crystal & symmetry & system & functional & remark & result & measured \\
\hline
Ge$_{2}$Te$_{2}$S & Fdd2 & - & r²SCAN+rVV10, with faces that a learned potential relaxed and DFT didn't & - & formation energy of a 5 nm nanoparticle from MLIP-relaxed slabs (no DFT relaxation) -0.063 eV atom⁻¹ & - \\
GaCu$_{3}$Te$_{4}$ & R3m & - & HSE & - & calculated band gap E$_{g}$ 0.00 eV & - \\
Zr$_{5}$HfS$_{6}$ & P-62m & - & HISS+SOC & - & mean atomic volume 19.4 Å³ per atom & - \\
CoNiZn4 & Cmmm & - & r²SCAN & The state that began with all its spins parallel has lost its moments, and lies 2.5 meV per spin above this order in r2SCAN, which is far less than parallel spins do in the model. So its spins don't follow the model, and none of these values can be relied on & average spin moment per Co atom including induced moments 0.73 Bohr magnetons & - \\
MnPSe3 & R-3 & - & r²SCAN+rVV10 & - & energy barrier for interlayer sliding 1.45 meV/Å²; energy barrier for interlayer sliding at the more resistant gap if two exist 1.45 meV/Å² & - \\
chalcopyrite SnBeAs$_{2}$ & - & - & HSEsol & - & total (electronic + ionic) dielectric constant 12.5 & - \\
InBiTe & Pnma & conduction-band electrons & r²SCAN+SOC & The undoped crystal's own electrons and holes change the coefficient by 10 μV/K or more up to 10¹⁹ per cm³ at 600 K and up to 10¹⁹ at 900 K, and the second set's often at heavier doping and lower temperature too. Those values hang on the gap, and on giving electrons and holes the same relaxation time. r2SCAN usually makes a gap too narrow. HSE06 gives these bands a gap of 0.37 eV & thermopower at 300 K for a doping level of 1e+18 cm⁻³ -399 μV/K; thermopower at 300 K for a doping level of 1e+19 cm⁻³ -210 μV/K; thermopower at 300 K for a doping level of 1e+20 cm⁻³ -76 μV/K; thermopower at 300 K for a doping level of 1e+21 cm⁻³ -35 μV/K & - \\
quartz-type BPO$_{4}$ & P3$_{1}$21 & - & r²SCAN & - & mean atomic volume 9.6 Å³ per atom & volume 9.48 Å³/atom (diffraction) \\
K$_{2}$CoCr$_{4}$O$_{14}$·2H$_{2}$O & P-1 & - & r²SCAN+U & - & splitting between the top valence band and the next same-spin band 0.11 eV; absolute energy difference between the majority- and minority-spin VBMs 0.33 eV & - \\
HfSiO4 & I41/amd & Zr migration by the interstitial mechanism, zircon-type, charge +2 & r²SCAN & - & E$_{m}$ along [0 0 1] 0.30 eV; activation barrier for 3D migration (upper bound) 2.34 eV & - \\
hexagonal BN & - & $\mathrm{Be_{B}}$ defect, growth conditions giving the lowest defect formation energy & r²SCAN+rVV10 with HSE06 band edges & further charges may be stable & defect formation enthalpy with the Fermi energy at midgap 1.49 eV & - \\
C$_{14}$H$_{6}$Br$_{2}$O$_{2}$ & P-1 & pressure: 4 GPa & HSE06+D3(BJ) & - & calculated band gap E$_{g}$ 1.91 eV & - \\
Ti$_{2}$Cs$_{2}$O$_{5}$ & C2/m & - & r²SCAN+D3(BJ) & without LO-TO splitting & top zone-centre optical mode 888 cm⁻¹ & - \\
FeMgCaNaSi$_{4}$O$_{12}$ & C2 & - & r²SCAN+U & - & number of electrons in occupied 3d states per Fe atom 5.6; occupied Fe 3d band centre relative to the VBM -5.48 eV; number of electrons in occupied 3p states per Si atom 0.9; occupied Si 3p band centre relative to the VBM -4.49 eV; number of electrons in occupied 2p states per O atom 5.2; occupied O 2p band centre relative to the VBM -2.66 eV & - \\
CuYS$_{2}$ & P2$_{1}$2$_{1}$2$_{1}$ & - & r²SCAN & without LO-TO splitting & top zone-centre optical mode 364 cm⁻¹ & - \\
Li$_{6}$YB$_{3}$O$_{9}$ & P2$_{1}$/c & - & HSE & - & calculated direct band gap 6.59 eV; calculated E$_{g}$ (with SOC) 6.59 eV & - \\